amorphous Si₂₁.₁La₁₃.₆Al₃O₅₃N₉.₄ was studied in r2SCAN+rVV10 (remark: a learned potential made the glass), where its Cahill-Pohl minimum thermal conductivity at 300 K equals 0.96 W/(m K), its Cahill-Pohl minimum thermal conductivity at high temperature equals 1.1 W/(m K), its longitudinal speed of sound equals 5.44 km/s and its transverse speed of sound equals 2.88 km/s.

Within r2SCAN, ScHf4Ru5 (space group P4/mmm) is found to have a permittivity at 633 nm (ε1) of 3.8 and a permittivity at 633 nm (ε2) of 25.

Within r2SCAN, LaZnSnH (space group P4/nmm) is found to have a quadrupole coupling size (H) of 0.0086 MHz and a highest NQR line (H) of 0.0064 MHz.

Sc4C2BiAs (space group P-6m2) was studied in r2SCAN, where its shear modulus equals 48.5 GPa, its Young's modulus equals 125 GPa, its Poisson ratio equals 0.29, its density equals 5.73 g/cm³, its hydrostatic bulk modulus equals 101 GPa and its universal anisotropy index equals 0.40.

Within r2SCAN+rVV10, the ordered Cd₀.₅Zn₀.₅Te(0 0 1) surface (space group P4̄m2) (half a plane of Zn termination above Te) is found to have a surface energy of 0.47 J/m2.

Within SCAN+rVV10, NbCoPd (space group Imm2) is found to have a density of states within about 0.2 eV of the Fermi level of 0.612 states/eV per atom and a mean Fermi velocity of 3.008 10⁵ m/s.

Within r2SCAN, BaGa₂H (space group P3m1) is found to have a largest atomic moment of 0.16 μB, a magnetisation of 0.00 T, a size of the spin polarisation at Fermi level of 0.00 % and a lead of parallel spins over the best other order of -34 meV per magnetic atom.

Within PET-OMat-S (machine-learned potential), CeSnO₄ (space group R3̄m) ((1,1) superlattice) is found to have a volume of 12.6 Å³/atom.

thortveitite-type scandium pyrogermanate was studied in r2SCAN, where its electron Frohlich coupling equals 8.17 and its mean longitudinal polar phonon equals 42 meV.

Rb5Ce2Cl12 (space group C2/m) was studied in r2SCAN+U, where its band centre from the Fermi level (filled shells, Cl 3p) equals -2.02 eV.

C₇H₁₄BrNO (space group P1̄) was studied in r2SCAN+rVV10, where its mean electron effective mass equals 5.70 m_e.

the Pnma LaRhO₃(100)/Cmc2₁ Bi₂SiO₅(110) interface was studied in r2SCAN+rVV10, where its work of separation equals 1.48 J/m², its shortest distance across equals 2.17 Å and its interface dipole equals 0.97 eV.

Within r2SCAN shifted to the HSE06 gap, Rb3AcBi2O6 (space group P-3m1) is found to have an onset of direct absorption at 1 per μm of 4.27 eV, a computed onset above band gap of 0.26 eV, an onset of direct absorption at 10 per μm of 4.32 eV, a direct absorption at 589 nm of 0.00 per μm and an efficiency of an ideal solar cell 0.5 μm thick by direct absorption of 0.0 %.

amorphous ITZO (Sn:Zn:In = 76:14:10) was studied in r2SCAN+rVV10 (remark: a learned potential made the glass), where its electronic dielectric constant equals 4.39 and its static dielectric constant equals 16.1.

Within r2SCAN+rVV10, the R3̄ NaBiO₃(0001)/Pmc2₁ InGaN₂(010) [wurtzite (10-10)] interface is found to have a work of separation of 1.14 J/m², a shortest distance across of 2.15 Å and an interface dipole of -1.13 eV.

Ta₄FeGe₃ (space group I4/mcm) was studied in r2SCAN, where its field gradient Vzz (Ta) equals 11.9 ×10²¹ V/m², its field gradient's asymmetry (Ta) equals 0.41, its quadrupole coupling size (Ta) equals 915 MHz, its highest NQR line (Ta) equals 193 MHz, its field gradient Vzz (Fe) equals -5.29 ×10²¹ V/m² and its field gradient's asymmetry (Fe) equals 0.00.

AlGaAs (43.75% Al)/MgSSe (43.75% Se) grown on Al₀.₆₈₇₅Ga₀.₃₁₂₅As(110) was studied in HSE06 + spin-orbit coupling, where its hole barrier from the first layer into the second equals 2.09 eV, its computed first layer's gap equals 1.90 eV and its computed second layer's gap equals 3.90 eV.

TlCaUBr₆ (space group P3̄1c) was studied in HSE06, where its sizes of the largest moments within atomic spheres (U) equals 2.79 μB.

Experiment gives WSe2 (P63/mmc) a refractive index of 4.5. Experiment gives WSe2 (layered, uniaxial, P63/mmc) a size of the birefringence of 1.34 (at 1550 nm, optically negative, spectroscopic ellipsometry). Within r2SCAN shifted to the HSE06 gap + spin-orbit coupling, tungsten diselenide (space group P6̄m2) is found to have a refractive index at long wavelengths of 3.27, an electronic permittivity of 10.7, a refractive index at 589 nm of 3.82, a birefringence at long wavelengths of 0.744, a birefringence at 589 nm of 1.254 and an onset of direct absorption at 1 per μm of 1.71 eV.

Cs4CrGeBr12 (space group R-3m) was studied in MACE-MPA-0 (machine-learned potential), where its lowest optical phonon at the zone centre (negative if imaginary) equals 20.70 cm⁻¹.

Cd₂ZrF₈·6H₂O (space group C2/c) was studied in r2SCAN+rVV10 shifted to the HSE06 gap, where its refractive index at long wavelengths equals 1.51, its electronic permittivity equals 2.29, its refractive index at 589 nm equals 1.52, its birefringence at long wavelengths equals 0.011, its birefringence at 589 nm equals 0.011 and its Abbe number equals 81.

Within r2SCAN+rVV10, Pt₂GeO₆ (space group C2/m) is found to have an electrons per atom (filled shells, O 2p) of 4.8 and a band centre from the valence band top (filled shells, O 2p) of -4.02 eV.

Within r2SCAN, Ca₂Ag₃Zn₄Al (space group P4̄m2) is found to have an elastic constant (C11) of 61.7 GPa, an elastic constant (C12) of 62.6 GPa, an elastic constant (C13) of 62.3 GPa, an elastic constant (C33) of 95.2 GPa, an elastic constant (C44) of 20.0 GPa and an elastic constant (C66) of 22.3 GPa.

Ca₂LuRuO₆ (space group C2/m) was studied in PBEsol, where its formation energy equals -2.54 eV/atom.